DFT-r2SCAN predicts that Sc4SiS3 [I4/mmm, no. 139] has a bulk modulus of 97 GPa.
rVV10, Reuss's bound, as under hydrostatic pressure gives Na2Mg(CO3)2 [R-3] a bulk modulus of 72 GPa. Experimentally, it has a bulk modulus of 68.6 GPa (single crystal, synchrotron single-crystal XRD in a diamond-anvil cell).
PBE0 gives half-Heusler NbFeSb a bulk modulus of 193 GPa.
DFT-r2SCAN predicts that Ca2Pd3Si5 [Ibam, no. 72] has a bulk modulus of 114 GPa.
DFT-r2SCAN predicts that HfRhIrZn [F-43m, no. 216] has a bulk modulus of 215 GPa.
r2SCAN+U predicts that Ni(VO)2(PO4)2 [P21/c, no. 14] has a bulk modulus of 101 GPa.
DFT-r2SCAN gives LiAg4Fe3F14 [R-3m, no. 166] a bulk modulus of 70 GPa.
rev-vdW-DF2, Reuss's bound, as under hydrostatic pressure gives monoclinic ZrO2 a bulk modulus of 151 GPa. Measurements on it find a bulk modulus of 159 GPa (powder, 298 K, synchrotron X-ray diffraction under hydrostatic pressure).
BEEF-vdW predicts that AgCuGa2Se4 [I-42m, no. 121] has a bulk modulus of 50 GPa.
DFT-r2SCAN predicts that Ca2MgAu2 [P4/mbm, no. 127] has a bulk modulus of 53 GPa.
r2SCAN+D4 predicts that Ba4Ru3O10 [Cmce, no. 64] has a bulk modulus of 111 GPa. Experimentally, it has a bulk modulus of 113.3 GPa (X-ray diffraction to 5.4 GPa).
DFT-r2SCAN predicts that Li4Nd3Ge4 [Immm, no. 71] has a bulk modulus of 61 GPa.